formula, space group, case, experimental value, method, remark, result
CsTlFe2Cl8, "C2/m, monoclinic", -, -, r²SCAN+U+rVV10, -, computed minimum direct energy gap 2.62 eV; computed electronic band gap Eg with SOC included 2.57 eV
LiAlP2Se6, "P-31c, trigonal", -, -, HSE, -, computed minimum direct energy gap 2.93 eV; computed electronic band gap Eg with SOC included 2.77 eV
LiBaCeTe3, Cmcm, -, -, r²SCAN+rVV10, -, computed minimum direct energy gap 0.78 eV; computed electronic band gap Eg with SOC included 0.72 eV
BaCaZnSn, "F-43m, cubic", -, -, HSE, -, computed minimum direct energy gap 0.46 eV; computed electronic band gap Eg with SOC included 0.27 eV; computed minimum direct band gap with spin-orbit coupling 0.42 eV
SrAl2(SeO3)4, "P-1, triclinic", -, -, HSE, -, computed minimum direct energy gap 5.73 eV; computed electronic band gap Eg with SOC included 5.65 eV
GeB4O7, "Pmn2_1, orthorhombic", -, -, HSE, -, computed minimum direct energy gap 6.26 eV; computed electronic band gap Eg with SOC included 5.60 eV
IrSbXeF12, "Cc, monoclinic", -, -, r²SCAN+rVV10, -, computed minimum direct energy gap 0.74 eV; computed electronic band gap Eg with SOC included 0.44 eV
TlMgF3 fluoroperovskite, -, -, -, HSE, -, computed minimum direct energy gap 5.37 eV; computed electronic band gap Eg with SOC included 5.02 eV; computed minimum direct band gap with spin-orbit coupling 5.16 eV
Al2V4O9, "P-3c1, trigonal", -, -, HSE, -, computed minimum direct energy gap 2.38 eV; density ρ 4.66 g cm⁻³; energy above the lowest-energy combination of other phases 30 meV/atom
BaCu(CO3)F2, "P6_3/m, hexagonal", -, -, HSE, -, computed minimum direct energy gap 3.95 eV
MgTaF6, C2/m, -, -, r²SCAN, -, computed minimum direct energy gap 1.05 eV; computed electronic band gap Eg with SOC included 0.90 eV
CaTiSb(PO4)3, "R3c, rhombohedral", -, -, HSE, -, computed minimum direct energy gap 3.65 eV; computed electronic band gap Eg with SOC included 3.64 eV; computed minimum direct band gap with spin-orbit coupling 3.64 eV
MgPtTeO6, "P-31c, trigonal", -, -, HSE, -, computed minimum direct energy gap 4.04 eV; computed electronic band gap Eg with SOC included 3.97 eV; computed minimum direct band gap with spin-orbit coupling 4.05 eV
Rb3ZrF7, "Cm, monoclinic", -, -, HSE, -, computed minimum direct energy gap 8.12 eV; computed electronic band gap Eg with SOC included 8.12 eV
SrY2H8, Immm, -, -, HSE, -, computed minimum direct energy gap 2.36 eV; computed electronic band gap Eg with SOC included 1.70 eV
SrCl2, "Pnnm, orthorhombic", -, SrCl2 (Fm-3m): band gap = 7.5 eV (Cl K and L2), r²SCAN, -, computed minimum direct energy gap 6.06 eV
CoP4O11, "P-1, triclinic", -, -, r²SCAN+U, -, computed minimum direct energy gap 3.88 eV
Rb3TaTe4, "I-43m, cubic", -, -, HSE, -, computed minimum direct energy gap 2.01 eV; computed electronic band gap Eg with SOC included 1.85 eV; computed minimum direct band gap with spin-orbit coupling 1.85 eV
PuSBr, "Pmmn, orthorhombic", -, -, HSE, -, computed minimum direct energy gap 2.83 eV
Lu(SeO3)F, "P2_1/m, monoclinic", -, -, HSE, -, computed minimum direct energy gap 5.53 eV; computed electronic band gap Eg with SOC included 5.40 eV
Rb4NaSn8TeBr3Cl16, "P1, triclinic", -, -, HSEsol, -, computed minimum direct energy gap 3.17 eV; density ρ 3.58 g cm⁻³
YSb3S6, P21/m, -, -, HSE, -, computed minimum direct energy gap 1.53 eV
C3H2AgN3O3, P21/c, -, -, HSE, -, computed minimum direct energy gap 3.88 eV; computed electronic band gap Eg with SOC included 3.49 eV
Ti4O7, P-1, on the r2SCAN+U structure, -, LAK, -, computed minimum direct energy gap 0.27 eV
Nd2BI3Br6, "P6_3/mcm, hexagonal", -, -, HSE, 4f levels left out, computed minimum direct energy gap 3.77 eV; computed electronic band gap Eg with SOC included 3.62 eV
AgC2N2H4S, "P-1, triclinic", -, -, r²SCAN+rVV10, -, computed minimum direct energy gap 3.45 eV
cubic elpasolite Cs2NaGdF6, -, -, -, HSE, -, computed minimum direct energy gap 8.83 eV
pyrochlore Y2Hf2O7, Fd-3m, -, -, HSE, -, computed minimum direct energy gap 4.80 eV
YInS3, "P2_1/m, monoclinic", -, -, HSE, -, computed minimum direct energy gap 3.04 eV; computed electronic band gap Eg with SOC included 3.00 eV
CsLaP4O12, "P2_1, monoclinic", -, -, vdW-DF-cx, -, computed minimum direct energy gap 5.35 eV
BaAg2SnS4, I222, -, -, PBE0, -, computed minimum direct energy gap 2.80 eV
PrTbYb2S6, "P2_1/m, monoclinic", -, -, HSE, 4f levels left out, computed minimum direct energy gap 1.54 eV